DFT results

Sc2Ti4Si3N3 [C2/c] by r²SCAN -> unscreened Drude ħω_p 3.17 eV, minimum unscreened plasma energy over polarizations 2.15 eV, lowest plasmon frequency 15.84 eV, localised surface plasmon Q factor (−ε_1/ε_2) for 633 nm light 0.03, solar absorptance α_s (opaque) 42 %, luminous transmittance of a 10 nm thick film 27 %
Zn₂MgO₃ [Imm2, no. 44] by HSE06 -> computed electronic band gap 3.2 eV; vs observed: Zn2MgO3 (alloy, P63mc): band gap = 3.99 eV (film, optical transmission)
GaNi₃La₂ [Fmmm, no. 69] by r²SCAN -> occupation n_4s per Ga atom 1.2, occupied Ga 4s band centre relative to E_F -6.56 eV, occupation n_4p per Ga atom 2.2, occupied Ga 4p band centre relative to E_F -2.32 eV
Ga₁₀RhLa₂ [I4/mmm, no. 139] by r²SCAN -> bulk elastic modulus 82 GPa
Ca2ZnWO6 [C2/m] by r²SCAN -> Fröhlich electron-phonon coupling parameter for holes 2.83, binding energy of the hole polaron 189 meV, ⟨ħω_LO⟩ 63 meV
PuCu₅Br₁₂ [C2/m, no. 12] by r2SCAN+U+rVV10 -> magnetic moment on the plutonium atom 4.22 μB
ZnLi₂Sc₃ [P4/mmm, no. 123] by PBEsol (remark: without LO-TO splitting) -> highest Γ-point phonon frequency 363 cm⁻¹
Au₂ScHgSi₂ [P6̄m2, no. 187] by r²SCAN -> frequency of the lowest Γ-point optical mode (negative values denote imaginary frequencies) 57.89 cm⁻¹